Computed values

Calculations on LaIr3 (R-3m, No. 166) with r²SCAN yield a net magnetic moment of 0.00 μB/atom.
Calculations on Pb2CoTeO6 (R-3) (+3.6% uniaxial strain along [0001]) with LDA yield a largest spin moment on one atom of 2.486 μB. When Pb2CoTeO6 (P21/c) is measured, the ordered moment is 2.43 μB (for Co, at 5 K, by neutron diffraction, on a powder).
Calculations on Ti3TaMn4 (C2/m) with GGA-PBEsol yield a volume of 13.0 Å³/atom.
Calculations on In3Si23 (Pm-3n, No. 223) (at a temperature of 300 K) with r²SCAN (remark: metallic, and in good metals electrons carry most of the heat; the lattice part leaves out scattering by electrons, so may be too high) yield a lattice thermal conductivity of 2.9 W/(m K), an isotopically pure lattice thermal conductivity of 2.9 W/(m K), a lattice thermal conductivity in 100 nm grains of 2.5 W/(m K), a lattice thermal diffusivity of 1.7 mm²/s, an isochoric heat capacity of 1.71 MJ/(m³ K) and a heat capacity weighted anharmonic linewidth percent of frequency of 6.1.
Calculations on LaAuGa2 (Cmcm) with r²SCAN yield a permittivity at 633 nm (ε1) of 0.59 and a permittivity at 633 nm (ε2) of 29.
With r²SCAN, we obtain for GdRu2B2 (Fddd, No. 70) an elastic constant (C11) of 259 GPa, an elastic constant (C12) of 153 GPa, an elastic constant (C13) of 174 GPa, an elastic constant (C22) of 328 GPa, an elastic constant (C23) of 103 GPa and an elastic constant (C33) of 259 GPa.
Calculations on MoRuP (P-62m, No. 189) with r²SCAN yield a colour CIELAB (L*) of 81, a colour CIELAB (a*) of -1, a colour CIELAB (b*) of 4 and a colour CIELAB (C*) of 4.
With r2SCAN+rVV10, we obtain for Sr2Ca2Bi2O (I4/mmm, No. 139) (at a temperature of 300 K) a lattice thermal conductivity within one 100 nm grain (a) of 2.8 W/(m K), a lattice thermal conductivity within one 100 nm grain (b) of 2.8 W/(m K) and a lattice thermal conductivity within one 100 nm grain (c) of 0.76 W/(m K).